DFT results

DFT-r2SCAN gives SrZn2Sb2 [P-3m1] (on the lattice of CaZn2Sb2) a ⟨d_NN⟩ of 2.783 Å and a mean distance d_avg of the 6 nearest atoms from the Sr site of 3.256 Å.
DFT-r2SCAN predicts that ScRh6Ir [Fm-3m] has a net magnetic moment μ of 0.00 μB per atom.
DFT-HSE06 predicts that HgScO2F [Pmmm] has a static dielectric constant κ of 7.9.
DFT-PBEsol predicts that KTaO3 [Pm-3m] (+2% biaxial strain in the (001) plane) has a lowest zone-centre optic mode frequency (negative when imaginary) of -173.4 cm^-1.
DFT-PBE predicts that LuNiC2 [Amm2] has a V/N of 11.7 Å^3/atom.
DFT-r2SCAN predicts that Tl2MnSe4 [I-42d] has a density ρ of 5.83 g/cc, a decomposition energy (negative if stable) of 85 meV atom⁻¹ and an atomization energy per atom of 2.92 eV per atom.
DFT-HSE06 predicts that CsLaS2 [R-3m] has a calculated smallest direct gap of 3.468 eV.
DFT-r2SCAN gives Ba2NiCoO5 [I41md] a V/N of 15.7 Å^3/atom.
r2SCAN+rVV10 predicts that AgBaO2 [P4/mmm] has a density ρ of 6.99 g/cc, a decomposition energy (negative if stable) of -19 meV atom⁻¹, an atomization energy per atom of 4.45 eV per atom and a N(E_F) of 0.15 per eV per atom.
PBEsol with the coupling to phonons gives AgO [P42/mmc] a γ of 3.69 mJ/(mol K²).
DFT-r2SCAN gives Ca8Si19O40F12 [P1] (remark: without LO-TO splitting) a highest Γ-point phonon frequency of 1229 cm^-1.
mBJ predicts that Ge2ZrSnO6 [Fm-3m] has a calculated smallest direct gap of 2.576 eV.
DFT-r2SCAN gives Sc2TlC [P63/mmc] a V/N of 18.6 Å^3/atom.
DFT-r2SCAN gives LiGdPb [P63mc] a bulk modulus B_0 of 51 GPa.
DFT-r2SCAN predicts that MoPN [Pmn21] has a V/N of 12.4 Å^3/atom.
DFT (LDA) gives IrTe [P63/mmc] (compare: mixture) a V_0 (LDA) of 19.61 Å^3/atom and an energy of formation ΔE_f (DFT-LDA) of 0.086 eV per atom. When IrTe (P63/mmc) is measured, the volume is 18.09 Å³/atom (diffraction).
DFT-r2SCAN gives In2O3: In2O3 with 1 N, 2 O and 1 H added, structure 47ab47 an E − E_start of -0.86 eV.
DFT-HSE06 gives α-MgCl2 [R-3m] a calculated band gap of 6.89 eV. When MgCl2 (R-3m) is measured, the band gap is 9.2 eV.
DFT-r2SCAN gives BaPd2H4 [I4/mmm] an E_f of -0.34 eV per atom.
DFT-PBEsol predicts that 10H-SiC [P3m1] (-2.4% uniaxial strain along [0001]) has a mean lateral strain ε_lat of 0.266 %.
DFT-HSE06 predicts that TlSbO2 [C2/c] has a calculated direct band gap of 2.83 eV.
DFT-r2SCAN gives ScAlN2 [P3m1] a net magnetic moment μ of 0.00 μB per atom.
MACE-MPA-0 (machine-learned potential) predicts that the (10-10) facet of MoAl5 [P6322] (12.7 Å film) has a surface energy σ of 1.94 J/m2.
DFT-PBEsol gives hexagonal InGaO3 (-0.8% uniaxial strain along [0001]) a mean lateral strain ε_lat of 0.255 %.